Calculated properties

According to DFT-r2SCAN, NbNi₂P₂ (niobium nickel phosphide) [P-3m1] has a shear elastic modulus of 70.5 GPa, a Young's modulus E of 189 GPa, a Poisson ratio of 0.34, a density ρ of 6.71 g/cm3, a bulk modulus of elasticity of 194 GPa and an A^U of 0.58.
According to DFT-r2SCAN, Sc₂NbAs₃ (scandium niobium arsenide) [I4/mmm] has a cell volume per atom of 19.5 Å³/atom.
According to DFT-r2SCAN, Ta₂O₅ (tantalum oxide) [Pbam] (-1% [100] uniaxial strain) has an electron effective mass of 0.73 mₑ.
At the DFT-r2SCAN level, intermetallic Y₇Mg [Fm-3m] shows a principal EFG component Vzz at the Mg site of 0.00 ×10²¹ V/m².
According to r²SCAN with HSE06's shift, Si₀.₉Zr₀.₁O₁.₄₅N₀.₃₆ glass (remark: a learned potential made the glass) has a computed optical band gap Eg from the Tauc plot of 5.061 eV and a refractive index at 633 nm of 1.649.
According to r²SCAN+rVV10 shifted to the HSE06 gap, Cs₃AuH₄ (cesium gold hydride) [Imm2] has a RI (long-wavelength limit) of 2.11, an ion-clamped dielectric constant of 4.47, a refractive index at 589 nm of 2.32, a long-wavelength Δn of 0.122, a birefringence (λ = 589 nm) of 0.214 and an optical absorption edge at 1 μm⁻¹ (direct transitions only) of 2.75 eV.
According to DFT-r2SCAN, intermetallic SrCa₄Sn₁₅ [P4/mmm] has an electronic density of states N(EF) with SO coupling of 0.24 per eV per atom.
At the r²SCAN+rVV10 level, C₁₂H₁₂O₃S [P-1] shows an enthalpy of formation of -0.25 eV atom⁻¹.
According to PBEsol+U, ZnTe [F-43m] (+3% shear strain between [001] and [110]) (remark: without LO-TO splitting) has an ω_max(Γ) of 184 cm-1. Experiment gives unstrained ZnTe (F-43m) a highest zone-centre phonon of 176.8 cm⁻¹ (inelastic neutron scattering at room temperature).
According to MACE-MPA-0 (machine-learned potential), TiAu2 [I4/mmm] (-1.2% biaxial strain in the (100) plane) has a minimum optical phonon frequency ω_min at the Γ point (imaginary modes negative) of 112.7 cm-1.
At the DFT-PBEsol level, a bismuth atom occupying a magnesium lattice site (Bi(Mg)) (site 2 of 2) in MgS (magnesium sulfide) [Pmmn] (sublattice concentration 1/24) (remark: doubtful: the result may have an error that comes from the set-up or the analysis) shows a highest spin moment of any atom of 0.281 μ_B.
At the r²SCAN+rVV10 level, Sr₄As₂O [I4/mmm] shows a magnetization M of 0.00 Bohr magnetons per atom.
According to r²SCAN+rVV10, Cs2PbI3Cl [Immm] has a n(Cs 5p) per atom summed over filled states of 6.0, a centroid of the occupied Cs 5p PDOS (E_VBM = 0) of -7.96 eV, a n(Pb 6s) per atom summed over filled states of 2.0, a centroid of the occupied Pb 6s PDOS (E_VBM = 0) of -6.90 eV, a n(Pb 6p) per atom summed over filled states of 1.5 and a n(I 5p) per atom summed over filled states of 5.5.
According to BLYP, orthoferrite TmFeO₃ (remark: 4f moments left out) has a μ_spin(Fe) of 3.52 μ_B.
According to r²SCAN+U, Sr6Ti3MoO14 [Pmm2] has a logarithmic volume derivative of the magnetic moment of 0.63 and a bulk modulus of elasticity of 154 GPa.
At the r²SCAN+rVV10 level, Si₀.₇₁Mg₀.₂₉O₀.₄₄N₀.₈₅ glass (remark: a learned potential made the glass) shows a harmonic lattice specific heat CV at 500 K of 0.991 J/(g K) and a harmonic lattice specific heat CV at 600 K of 1.05 J/(g K).